Calculated properties

At the r2SCAN+rVV10 level, a free-standing 2D crystal of GeBiSbTe₄ [R3m, rhombohedral] (2L) shows a cleaving energy of 0.38 J m⁻².

At the DFT-PBEsol level, Cd₃Hg₂STe₄ [Cm, monoclinic] shows a mixing enthalpy with respect to Imm2 Hg₅STe₄ and Imm2 Cd₅STe₄ of 6.608 meV atom⁻¹.

At the DFT-PBE level, Ba₂HfZrO₆ [P4/mmm, tetragonal] (uniaxial strain ∥ [001]: +0.75%) shows a computed smallest direct gap of 3.573 eV.

At the DFT (r2SCAN) level, LiTiO₂ [I4₁/amd, tetragonal] shows a mass per unit volume of 4.18 g cm⁻³, a signed distance to the hull of all other phases (positive above) of -16 meV atom⁻¹, a cohesive energy Ec of 5.86 eV per atom and a Fermi-level density of states of 0.26 per eV per atom. In the lab, LiTiO2 (Fm-3m) shows a density of 3.8 g/cm³ (powder, cubic, disordered Li and Ti).

At the DFT-PBEsol level, Mg4Ag3Au [Im-3m] shows a computed band gap of 0.00 eV.

According to self-consistent phonons (a learned potential corrected by PBEsol, on DFT's structure as the potential relaxed it when warm), palladium hydride [Fm-3m, cubic] (temperature: 300) has a static ω_min in the superlattice (300 K, SCPH, PBEsol-corrected MLIP) of 38 cm-1, a static ω_min of the cell-doubling modes (SCPH, 300 K, PBEsol-corrected potential) of 84 cm-1, a lowest static ω_opt(Γ) (SCPH, 300 K, PBEsol-corrected potential) of 432 cm-1, a σ^A (300 K, SCPH, PBEsol-corrected MLIP) of 0.83, a V(300 K) from SCPH with a PBEsol-corrected MLIP of 8.67 Å^3/atom and a vibrational Helmholtz free energy F_vib at room temperature from SCPH calculations with a PBEsol-corrected interatomic potential of 27.4 meV atom⁻¹. As measured, it has a volume of 8.52 Å³/atom (diffraction).

According to hybrid DFT (HSE06), TlLa₅Te₈ [I-4, tetragonal] has a computed band gap of 1.64 eV.

According to hybrid DFT (HSE06), Sr₂Lu₆O₁₁ [C2/m, monoclinic] has a computed band gap of 5.32 eV.

At the SevenNet-0 (machine-learned potential) level, HfZr₂N₃ [P-3m1, trigonal] shows a stiffness matrix element C44 of 121.3 GPa, a Voigt-Reuss-Hill Poisson ratio ν_VRH of 0.337, a longitudinal sound velocity vl (polycrystalline) of 6.569 km s⁻¹, an isotropic aggregate VS of 3.255 km s⁻¹ and a Debye temperature from elastic wave velocities of 473.8 K.

At the PET-MAD-S 1.6 (machine-learned potential) level, KTiS₂ [P-3m1, trigonal] shows a softest optical mode frequency at q = 0 (negative if unstable) of 112.8 cm-1.

According to DFT-PBE, ordered In₀.₅Al₀.₅P [P-4m2, tetragonal] (uniaxial ε_[110] = +1.6%, ε⊥ = 0) has an E_strain of 1.777 meV atom⁻¹ and a stress along the uniaxial loading direction (positive for tension) of 1.687 GPa.

At the DFT (r2SCAN) level, a (100)-oriented Zr₂Ga surface [I4/mcm, tetragonal] (6.6 Å thick film) shows an E_vac − EF of 3.17 eV.

At the r2SCAN+rVV10 level, ScCr₂Ga [Fm-3m, cubic] shows an electron effective mass for density of states calculations of 2.64 m₀, an effective electron mass mn* in the direction of lowest mass of 0.71 m₀, a heaviest principal electron mass of 0.71 m₀, an energy separation to the next conduction band at the CBM of 0.64 eV, a valence-band DOS effective mass of 1.62 m₀ and a smallest principal effective mass of holes of 0.81 m₀.

According to vdW-DF-cx, Bi₂ClF₅ [Cm, monoclinic] has an atomic volume of 16.4 Å^3/atom.

According to DFT (r2SCAN), ordered RuSe₀.₅S₁.₅ [P2₁, monoclinic] has a mass per unit volume of 6.69 g cm⁻³, a signed distance to the hull of all other phases (positive above) of 25 meV atom⁻¹ and a cohesive energy Ec of 4.63 eV per atom.

According to DFT (r2SCAN), SrLaIrN2 [I4mm] has an atomic volume of 18.3 Å^3/atom.